SnRh4Y5 (#123)
functional: r²SCAN
Y 4d partial density of states at the Fermi level per eV per Y atom: 0.33
Rh 4d partial density of states at the Fermi level per eV per Rh atom: 0.29
Sn 5s partial density of states at the Fermi level per eV per Sn atom: 0.044
Sn 5p partial density of states at the Fermi level per eV per Sn atom: 0.31

perovskite MnGdO3
functional: r²SCAN+U
G-modulus: 75.2 GPa
Young's modulus (Y): 196 GPa
Poisson's ratio σ: 0.30
ρ_calc: 7.41 g/cm^3
B: 162 GPa
AU: 0.33
measured: bulk modulus = 175 GPa (orthorhombic perovskite, 300 K, synchrotron powder XRD in DAC)

hexagonal perovskite Ta4Ba5O15
functional: r²SCAN
formation enthalpy: -3.3 eV per atom

Ni2SrGe (#194)
functional: PBEsol
G-modulus: 36 GPa
Young's modulus (Y): 93 GPa

VCrCa2O6 (#14)
functional: r²SCAN
Curie–Weiss temperature: -265 K

pyrite-type MgSe2 (Pa-3), P on Se's site, in the growth that favours it most
functional: r²SCAN with HSE06 band edges
defect formation enthalpy with the Fermi energy at midgap: 2.08 eV

Pt4BaGe (#12)
functional: r²SCAN
reflectivity for light of wavelength 450 nm: 51 %
reflectivity for light of wavelength 550 nm: 55 %
reflectivity for light of wavelength 633 nm: 54 %
reflectivity for light of wavelength 650 nm: 55 %

Cu2InAlS4 (I-4), (101) surface, ending in S over In, S and Al, from the bulk band edges
functional: r²SCAN
surface ionisation energy: 5.5 eV

Ru4AgGa5 (P4/mmm)
functional: r²SCAN+SOC
DOS within ~0.2 eV of EF: 0.552 states/eV per atom

Cu2BaSiTe4 (#23), CB electrons
functional: HSE06 + spin-orbit coupling
highest power factor normalised by the relaxation time at 300 K: 2.4 ×10¹⁰ W/(m K² s)
highest power factor normalised by the relaxation time at 600 K: 6.3 ×10¹⁰ W/(m K² s)
highest power factor normalised by the relaxation time at 900 K: 11 ×10¹⁰ W/(m K² s)

CdTe3 (#229), start: r²SCAN
functional: G₀W₀@r²SCAN
G0W0 electron lifetime at 2 eV: 6.1 fs
electron IMFP at 2 eV (G0W0): 6.2 nm
electron IMFP at 5 eV (G0W0): 3.0 nm

Al10TiW (#149)
functional: PBEsol
min. optical phonon freq. at Γ (imag. as negative): 124.8 1/cm
ρab (phonon-limited, 300 K): 44.74 uOhm cm
c-axis ρe-ph at 300 K: 87.51 uOhm cm
EPC constant λ: 0.464
electronic mean free path ℓ at 300 K: 4.675 nm

RbMnBi (P4/nmm)
functional: r²SCAN+rVV10
energy above the hull (EAH): 0.0 meV/atom
E_coh per atom: 2.66 eV per atom
ρ_calc: 5.88 g/cm^3
formation energy with SOC: -0.356 eV per atom

Ba2Ir2Ga5 (P4/mmm)
functional: r²SCAN
volume-normalized absorption cross section of a small nanosphere in water (400–700 nm): 12 μm²/μm³
volume-normalized absorption cross section of a small nanosphere in water (700–1350 nm): 5.0 μm²/μm³

C32H22Br2O2 (#2), under 2 GPa
functional: TASK
remark: doubtful
hole effective mass (harmonic mean over directions): 1.145 m_0

Sn2GeSi5 (#111)
functional: PET-MAD-S 1.6 (machine-learned potential)
min. optical phonon freq. at Γ (imag. as negative): 73.44 1/cm

FeAs2 (101) [Pnnm]/AgLaOS (001) [P4/nmm] interface
functional: r²SCAN+rVV10
closest atomic contact across the interface: 2.51 Å

Ti3CoNi2 (P4/mmm)
functional: r²SCAN
magnetization: 0.017 T
Fermi-level spin polarization: -20 %

orthorhombic CrI2
functional: r²SCAN+U+rVV10
bulk modulus K: 18 GPa

AlYF6 (#225), +1.5% biaxial strain parallel to (001)
functional: LDA (VWN)
calculated Eg (direct): 6.980 eV

CuPtNi2Al2 (Amm2)
functional: r²SCAN
cell parameter a: 3.608 Å
lattice constant b: 3.735 Å
cell parameter along the c axis: 11.10 Å
ρ_calc: 9.547 g/cm^3
average distance from each atom to its closest neighbor: 2.526 Å
distance from copper to the closest atom in its first coordination shell: 2.541 Å

Ru3ThB2 (#191)
functional: r²SCAN
Fermi-level density of states g(EF) in the presence of SOC: 0.64 per eV per atom

Ta2NbB4 (Immm)
functional: r²SCAN
ħω_p (intraband, unscreened): 6.02 eV
smallest principal Drude plasma energy ħω_p: 5.60 eV
energy of the lowest plasmon mode: 23.45 eV
plasmonic FOM (−Re ε/Im ε) at 633 nm: 0.09
αs (opaque sample): 39 %
VLT (10 nm film): 25 %

Ag2Li7 (#162)
functional: BEEF-vdW
formation enthalpy: -0.1 eV per atom